Crystal & Space group & Case & Functional & Remark & Result & expt. \\
\hline
cristobalite-type GeO₂ & P4₁2₁2 & substitutional Cr on the Ge site (Cr_{Ge}) & HSE06 & - & transition level ε(+2/+1) measured from the VBM 0.31 eV; transition level ε(+2/+1) measured down from the CBM 5.14 eV; transition level ε(+1/0) measured from the VBM 1.99 eV; transition level ε(+1/0) measured down from the CBM 3.46 eV; transition level ε(0/-1) measured from the VBM 4.75 eV; transition level ε(0/-1) measured down from the CBM 0.70 eV & - \\
PbRhTiLi & F4̄3m & - & HSE06 & - & computed Eg 1.47 eV & - \\
C₁₁H₁₂F₂O₄ & C2 & - & r2SCAN+rVV10 & - & formation energy relative to the convex hull 261 meV per atom; cohesion energy 4.80 eV atom⁻¹; ρ_calc 1.61 g/cc & - \\
Y₈Si₁₁ & Imm2 & dilute As impurity & r²SCAN & it replaces Si; with a chemical potential of -0.2 eV for the replaced atom & enthalpy of solution from the pure element -0.91 eV & - \\
CaCoNi3O8 & R-3m & - & PBEsol & - & average DOS within approximately ±0.4 eV of the Fermi level 0.576 states/eV per atom; spin polarization near EF 32.60 %; Voigt–Reuss–Hill shear modulus 46.01 GPa; modulus of elasticity (Hill average) 120.0 GPa; C11 262.2 GPa; C12 107.0 GPa & - \\
CaGeO₃ & C2/c & - & r²SCAN & without LO-TO splitting & maximum zone-center phonon frequency (no LO-TO splitting) 852 cm⁻¹ & - \\
Ga₄Ag₂Ca & C2/m & - & r²SCAN & - & L* 85; a* 1; CIE b* 0.00; chroma in the CIE L*a*b* colour space 1 & - \\
KC8 & Fddd & - & r²SCAN & - & λ 0.43; proportion of the total e-ph coupling strength λ carried by the three lowest-lying branches 14 %; superconducting transition temperature 1.5 K; anisotropic superconducting transition temperature 2.3 K; McMillan superconducting critical temperature 2.5 K; Tc (Allen-Dynes) 2.5 K & electron–phonon coupling constant = 0.3 (by McMillan's formula, mu* = 0.1 assumed), superconducting temperature = 0.145 K \\
MnPS₃ & R3̄ & - & r²SCAN & - & Néel temperature TN 120 K; mean-field estimate of the ordering temperature 212 K; Curie–Weiss temperature -249 K; magnon energy bandwidth 22 meV; maximum magnon velocity 12 km/s; magnon velocity (minimum) 1.8 km/s & MnPS3 (C2/m): Néel temperature = 78 K (roughly, from the magnetic susceptibility, on a single crystal), Curie-Weiss temperature = -217 K, highest magnon energy = 11.55 meV (at 1.8 K, by inelastic neutron scattering, on a single crystal) \\
BeRa₂Sb₂ & Ibam & - & r2SCAN+rVV10 & - & per-atom electron population of the occupied Sb(5s) states 1.6; normalized first moment of the occupied Sb 5s projected density of states about the VBM -8.46 eV; per-atom electron population of the occupied Sb(5p) states 4.4; normalized first moment of the occupied Sb 5p projected density of states about the VBM -1.64 eV & - \\
PdTl₂Se₂ & Pbam & - & r2SCAN+rVV10 & - & mean atomic volume 25.4 Å³ per atom & - \\
VPd₃Se₄ & P4̄3m & - & r²SCAN & - & ⟨μ_spin(V)⟩ including induced moments 0.86 μ_B & - \\
OsSe₂ & C2/m & - & r2SCAN with spin–orbit coupling & - & energy separation of the spin-split valence bands 0.00 meV; valence-band spin-splitting coefficient α 0.00 eV Å; spin splitting ΔCB 0.00 meV; linear spin-splitting coefficient of the conduction band 0.00 eV Å & - \\
BiNaRb₂F₆ & Fm3̄m & electron transport & HSE06 with spin–orbit coupling & - & thermopower S with 1e+18 carriers/cm³ at 900 K -779 μV K⁻¹; thermopower S with 1e+19 carriers/cm³ at 900 K -581 μV K⁻¹; thermopower S with 1e+20 carriers/cm³ at 900 K -382 μV K⁻¹; thermopower S with 1e+21 carriers/cm³ at 900 K -181 μV K⁻¹ & - \\
CrPbSeO₆ & C2 & - & r²SCAN & - & enthalpy of formation -1.31 eV atom⁻¹ & - \\
MnMg₃N₃ & P6₃/mmc & - & r²SCAN & - & ⟨μ_spin(Mn)⟩ including induced moments 1.93 μ_B & - \\
Mo₀.₉₅Ru₀.₀₅S₂ & R3m & randomly mixed alloy & r2SCAN+rVV10 & - & enthalpy of formation -0.94 eV atom⁻¹ & - \\
Co₂BiCsBr₈ & R3̄ & - & r2SCAN+U+rVV10 & - & formation energy relative to the convex hull 52 meV per atom; ρ_calc 4.71 g/cc; ΔEf with SOC -0.900 eV atom⁻¹ & - \\
Ca3BPO3 & P63/mmc & - & r²SCAN & - & minimum optical phonon frequency ω_min at the Γ point (imaginary modes negative) 83.24 cm⁻¹; average ε∞ 4.562; static refractive index n(0) averaged over directions 2.136; ne − no -0.118 & - \\
AlYO₃ perovskite & - & - & a learned potential, at 300 K with vibrations, on a structure that the potential relaxed and DFT didn't & - & volume at 300 K from a machine-learned potential including vibrational effects 10.18 Å³ per atom & AlYO3 (P63/mmc): volume = 12.34 Å³/atom (diffraction) \\
AlAgSeS & Cc & antisite S on the Al sublattice (S_{Al}) & r2SCAN with HSE06 band edges & - & zero-phonon transition energy for electron capture by the q = 0 defect 1.48 eV; E_rel (e⁻ capture at q = 0) 0.26 eV; average phonon energy for electron capture in charge state 0 32 meV; classical energy barrier to non-radiative electron capture by the defect in charge state 0 1.44 eV; peak photon energy emitted if electron capture by the 0 charge state is radiative 1.22 eV; 300 K emission peak width (FWHM) for capture of a CBM electron by the 0 charge state 0.29 eV & - \\
Sm3Ni6Ga2 & Im-3m & - & r²SCAN & - & mean atomic volume 16.2 Å³ per atom & volume = 16.45 Å³/atom (diffraction) \\
LuLiTeS & P3m1 & - & r2SCAN+rVV10 & - & computed Eg 2.01 eV & - \\
PbBaF₄ & P4/mmm & - & r²SCAN & - & computed Eg 4.44 eV & - \\
CuSn4S8 & F-43m & - & r2SCAN, for the best-conducting or the mean polarisation & - & lowest plasmon resonance energy (max-conductivity or avg. polarization) 0.91 eV & - \\
HfNi₂Si & P6₃/mmc & - & PBEsol & - & ρ_calc 10.09 g/cc; E_hull (compound itself excluded from the hull) 50 meV per atom; DOS at the Fermi level 0.72 per eV per atom & - \\
SnBa₄Sb & I4₁/amd & - & r²SCAN & - & total ms (with SOC) 0.98 μB per formula unit & - \\
Sn₂Cs₃Cl₇ & I4/mmm & - & r2SCAN+rVV10 & - & enthalpy of formation -1.80 eV atom⁻¹ & - \\
Ag₂GeSe₂S & Cmc2₁ & - & HSE06+D3 & - & enthalpy of formation -0.23 eV atom⁻¹ & - \\
Bi2Ti4O11 & C2/c & (100) surface, ending in half a plane of BiO over half a plane of O, half a plane of O, half a plane of BiO and Ti, from the bulk band edges & r²SCAN & - & valence band maximum below the vacuum level 6.39 eV & - \\
Cu2MnGeSe4 & I-42m & - & r²SCAN & - & average electron effective mass 0.17 mₑ & - \\
VBaCsO₄ & Pnma & - & r²SCAN & - & formation energy relative to the convex hull 0.0 meV per atom; cohesion energy 5.54 eV atom⁻¹; ρ_calc 4.97 g/cc & - \\